DFT results

Within r2SCAN, AuPSe [R3̄] is found to have a mean atomic volume of 25.3 Å^3/atom. ErOsSi [Pnma] was studied in PBE, where its mean atomic volume equals 17.7 Å^3/atom. NaCl-type mercury(II) telluride was studied in r2SCAN, where its theoretical density equals 9.65 g/cm³, its ΔE vs. competing phases equals 151 meV/atom, its E_coh equals 1.42 eV per atom and its DOS at E_F equals 0.63 per eV per atom. As measured, HgTe (F-43m) has a cohesive energy of 1.6 eV per atom (298 K). As measured, HgTe (zincblende, F-43m) has a density of 8.08 g/cm³. NbSiTa [P3m1] was studied in r2SCAN, where its calculated energy band gap equals 0.00 eV. Within HSE06, C₂LiN₄Sc [C2/m] is found to have a calculated min. direct gap of 4.18 eV, a theoretical density of 2.40 g/cm³ and a ΔE vs. competing phases of 10 meV/atom. Within PBEsol, L12 ScPt3 [Pm-3m] (+1.5% uniaxial strain along [001]) is found to have an intrinsic resistivity at 300 K of 15.6 micro-ohm cm. Within SevenNet-l3i5 (machine-learned potential), sodium beryllate [I4/mmm] is found to have a mean atomic volume of 13.1 Å^3/atom. As measured, Na2BeO2 (P21) has a volume of 11.89 Å³/atom (diffraction). CsGe₂I₆K [Fm3̄m] (no spin) was studied in r2SCAN, where its calculated min. direct gap equals 0.54 eV. CdHg₂In [C222] was studied in r2SCAN, where its E_f equals 0.01 eV per atom. Within PBE, Pb₄S₃Te [Pm3̄m] (remark: doubtful: the cell and its end members may not have kept one structure) is found to have a mixing energy relative to PbTe and PbS in the Fm3̄m structure of 70.81 meV/atom. Within r2SCAN+rVV10, AgF₅Ge [I4̄] is found to have a net magnetization of 0.00 μ_B/atom. Within r2SCAN, ScBiPo3 [C2/m] is found to have an E_f of -0.61 eV per atom. Within PBE0, AgNbMoO6 [P-421m] is found to have a net magnetization of 0.00 μ_B/atom. Within HSE06, F₆Mn₂V [P3̄1m] is found to have a calculated energy band gap of 2.91 eV. Within r2SCAN, CaCoNi₂ [R3̄m] is found to have a net magnetization of 0.65 μ_B/atom. Mo₃N₂S₆ [Amm2] was studied in r2SCAN+D4, where its theoretical density equals 3.36 g/cm³ and its ΔE vs. competing phases equals 35 meV/atom. L12 Au₃Pd [Pm3̄m] was studied in PBEsol, where its electron-phonon mass enhancement parameter λ equals 0.114 and its mean free path of electrons at 300 K equals 40.76 nm. AlBNP [P3m1] (-1% uniaxial strain along [1-100]) was studied in PBEsol, where its modulus of rigidity (Hill average) equals 115.4 GPa, its Hill Young's modulus E_H equals 284.1 GPa, its strain-induced change in total energy equals 1.248 meV/atom, its longitudinal stress in uniaxial tension (+) or compression (−) equals -3.444 GPa and its Poisson's ratio (Hill) equals 0.231. Within revPBE+D3(BJ), elemental gallium [Cmce] is found to have a DOS near E_F (about ±0.2 eV) of 0.204 states/eV per atom and an average v_F of 7.999 10⁵ m/s. Within PET-OMAD-S (machine-learned potential), Ti2Ag [I4/mmm] (+3% biaxial strain in the (001) plane) is found to have a mean atomic volume of 16.7 Å^3/atom. IrMoTi₈ [P4/m] was studied in r2SCAN, where its theoretical density equals 6.79 g/cm³, its ΔE vs. competing phases equals 42 meV/atom, its E_coh equals 5.27 eV per atom and its DOS at E_F equals 1.40 per eV per atom. Within r2SCAN+rVV10, AsPaSi [I4/mmm] is found to have a mean atomic volume of 20.9 Å^3/atom. NaCl-type barium monosulfide (+1.5% biaxial strain in the (111) plane) was studied in PET-OMat-S+D3(BJ) (machine-learned potential), where its mean atomic volume equals 33.1 Å^3/atom. As measured, unstrained BaS (Fm-3m) has a volume of 32.58 Å³/atom (diffraction). Within crystal optics for second-harmonic generation (r2SCAN's bands, shifted to HSE06's gap), O₆PbSrTi₂ [Pmc2₁] (wavelength: 1064) is found to have a birefringent walk-off at the best phase-matching orientation for a 1064 nm pump of 0.5 °, a birefringence (λ = 1064 nm) of 0.088 and a shortest phase-matched second-harmonic wavelength of 497 nm. CrF₆K₃ [P2₁/c] was studied in r2SCAN+U, where its mean atomic volume equals 16.2 Å^3/atom. Cl₂I₂Nb [Immm] was studied in rev-vdW-DF2, where its theoretical density equals 4.64 g/cm³ and its ΔE vs. competing phases equals -19 meV/atom. Al₃Co₄Si [R3] was studied in r2SCAN, where its net magnetization equals 0.33 μ_B/atom. Within optB86b-vdW, F₄HgPb [Fddd] is found to have an E_f of -1.98 eV per atom. MnO₆SrTc₂ [Pmn2₁] was studied in r2SCAN+U, where its mean atomic volume equals 11.6 Å^3/atom. Within r2SCAN, CrN₂Ti [P4/mmm] (1 + 1 superlattice) is found to have an E_f of -1.39 eV per atom. Within PBEsol, tetragonal strontium titanium trioxide [I4/mcm] (remark: doubtful) is found to have a lowest zone-centre optic mode frequency (negative when imaginary) of -48.98 cm-1. Bi₂Th [I4/mmm] was studied in r2SCAN+rVV10, where its theoretical density equals 11.34 g/cm³, its ΔE vs. competing phases equals 28 meV/atom, its E_coh equals 4.51 eV per atom and its DOS at E_F equals 0.33 per eV per atom.